Simulation summary

Crystal  Space group  Theory  Result  experiment
CsZn4(BO3)(PO4)2  P2_1/m  r2SCAN shifted to the HSE06 gap  index of refraction at 589 nm for light polarized perpendicular to the ab-plane 1.59; refractive index n_a at 589 nm 1.61; refractive index along the b axis at 589 nm 1.62  -
Li3NdBi2S6  C2/m  r2SCAN shifted to the HSE06 gap  index of refraction at 589 nm for light polarized perpendicular to the ab-plane 2.95; refractive index n_a at 589 nm 3.11; refractive index along the b axis at 589 nm 3.13  -
Tl2AgCaBr5  Cmc2_1  r2SCAN+rVV10 shifted to the HSE06 gap  refractive index n_a at 589 nm 2.16; refractive index along the b axis at 589 nm 2.15; n_c(589 nm) 2.13  -
AgZnIrF6  P-31c  r2SCAN shifted to the HSE06 gap  ordinary index n_o at 589 nm (E ⊥ c) 1.67; n_c(589 nm) 1.64  -
KLi3Cu4F12  C2/m  r2SCAN shifted to the HSE06 gap  refractive index at 589 nm in a direction 62° from the a axis 1.53; refractive index along the b axis at 589 nm 1.58; refractive index n for 589 nm light polarised at 18° to the c axis 1.60  -
ordered PbZr0.4Ti0.6O3  Pmm2  r2SCAN shifted to the HSE06 gap  refractive index n_a at 589 nm 2.40; refractive index along the b axis at 589 nm 2.42; n_c(589 nm) 2.41  PbZr0.4Ti0.6O3 (alloy, P4mm): refractive index 2.5 (film, at 800 nm, ellipsometry)
Na2YbWO4(PO4)  Ibca  r2SCAN shifted to the HSE06 gap  refractive index n_a at 589 nm 1.61; refractive index along the b axis at 589 nm 1.65; n_c(589 nm) 1.62  -
KHg3F7  C2/m  r2SCAN shifted to the HSE06 gap  refractive index n for 589 nm light polarised at 57° to the c axis 1.69; refractive index at 589 nm in a direction 30° from the a axis 1.69; refractive index along the b axis at 589 nm 1.75  -
BaAg2SnTe3Se  P1  r2SCAN+rVV10 shifted to the HSE06 gap  refractive index n for 589 nm light polarised at 35° to the c axis 3.13; refractive index n for 589 nm light polarised at 55° to the c axis 3.34; refractive index at 589 nm in a direction 38° from the b axis 3.81  -
LaTaN2S  P4mm  r2SCAN shifted to the HSE06 gap  ordinary index n_o at 589 nm (E ⊥ c) 3.23; n_c(589 nm) 2.81  -
NaTlAgCl3  P21/m  r2SCAN+rVV10 shifted to the HSE06 gap  refractive index at 589 nm in a direction 44° from the a axis 1.95; refractive index along the b axis at 589 nm 1.97; refractive index n for 589 nm light polarised at 31° to the c axis 2.00  -
BaMnF4  I4/mcm  r2SCAN+U shifted to the HSE06 gap  ordinary index n_o at 589 nm (E ⊥ c) 1.51; n_c(589 nm) 1.52  BaMnF4 (Cmc21): refractive index 1.48 (at 589 nm, least principal value), refractive index 1.505 (at 589 nm, greatest principal value)
ordered Ba0.25Sr0.25Ca0.5S  Imma  r2SCAN+rVV10 shifted to the HSE06 gap  refractive index n_a at 589 nm 2.21; refractive index along the b axis at 589 nm 2.22; n_c(589 nm) 2.21  -
Y2MgPdO6  R-3  r2SCAN shifted to the HSE06 gap  ordinary index n_o at 589 nm (E ⊥ c) 2.30; n_c(589 nm) 2.29  -
CaMg6VO8  P4/mmm  r2SCAN+U shifted to the HSE06 gap  ordinary index n_o at 589 nm (E ⊥ c) 1.86; n_c(589 nm) 1.80  -
C9H14N2O7  P2_1  r2SCAN+rVV10 shifted to the HSE06 gap  refractive index along the b axis at 589 nm 1.53; refractive index at 589 nm in a direction 13° from the a axis 1.67; refractive index n for 589 nm light polarised at 15° to the c axis 1.80  -
Cs2WS4  Pnma  r2SCAN+rVV10 shifted to the HSE06 gap  refractive index n_a at 589 nm 2.30; refractive index along the b axis at 589 nm 2.32; n_c(589 nm) 2.32  -
C8H7KS2  P21/c  r2SCAN+rVV10 shifted to the HSE06 gap  refractive index n for 589 nm light polarised at 38° to the c axis 1.83; refractive index along the b axis at 589 nm 2.00; refractive index at 589 nm in a direction 45° from the a axis 2.16  -
NdP3O9·3H2O  P-6  r2SCAN shifted to the HSE06 gap  ordinary index n_o at 589 nm (E ⊥ c) 1.57; n_c(589 nm) 1.62  -
Na4Dy3PuS8  R-3m  r2SCAN shifted to the HSE06 gap  ordinary index n_o at 589 nm (E ⊥ c) 2.33; n_c(589 nm) 2.14  -
Sr2PbCl6  P4_2/mnm  r2SCAN shifted to the HSE06 gap + SOC  ordinary index n_o at 589 nm (E ⊥ c) 1.77; n_c(589 nm) 1.82  -
K2PrCl5  Pnma  r2SCAN+rVV10 shifted to the HSE06 gap  refractive index n_a at 589 nm 1.75; refractive index along the b axis at 589 nm 1.76; n_c(589 nm) 1.76  -
Cs4Mn2PdF12  I4_1/amd  r2SCAN+U shifted to the HSE06 gap  ordinary index n_o at 589 nm (E ⊥ c) 1.62; n_c(589 nm) 1.60  -
monoclinic FeNbO4  P2/c  r2SCAN+U shifted to the HSE06 gap  refractive index along the b axis at 589 nm 2.35; refractive index n for 589 nm light polarised at 5° to the c axis 2.47; index of refraction at 589 nm approximately perpendicular to the bc-plane 2.52  -